Formula, Symmetry, System, Method, Remark, Highest zone-center phonon frequency [cm-1], observed
GaScO3, Pcca, -, r2SCAN meta-GGA, without LO-TO splitting, 798, -
Zn3Se2S, Cc, -, r2SCAN meta-GGA, without LO-TO splitting, 307, -
AlGa2InSb4, Pmm2, -, PET-MAD-S 1.6 (machine-learned potential), without LO-TO splitting, 320, -
AlRhTa4, I422, -, HSE06 hybrid DFT, without LO-TO splitting, 433, -
PdAuZn, Cm, -, DFT (PBEsol), without LO-TO splitting, 199, -
HgTe, P3221, +1.2% shear strain between [11-20] and [0001], HSE06 hybrid DFT, without LO-TO splitting, 182, "HgTe (zinc blende, F-43m): highest zone-centre phonon = 116 cm⁻¹ (film, 1.5 K, resonant Raman scattering)"
FeZnF4, Cmmm, -, r2SCAN+U, without LO-TO splitting, 514, -
Mg3Pb3Se5Te, P3m1, -, DFT (PBEsol), without LO-TO splitting, 282, -
Zn4SSeTe2, Cm, "+3% uniaxial strain along [010], other dimensions held", PET-OMat-S (machine-learned potential), without LO-TO splitting, 268, -
BaZn3C4O12, R32, -, r2SCAN meta-GGA, has imaginary modes; without LO-TO splitting, 1522, -
Cu7W, Fm-3m, -, r2SCAN meta-GGA, without LO-TO splitting, 254, -
FeRh3Al2, P4/mmm, "+3% uniaxial strain along [100], other dimensions held", r2SCAN meta-GGA, without LO-TO splitting, 357, -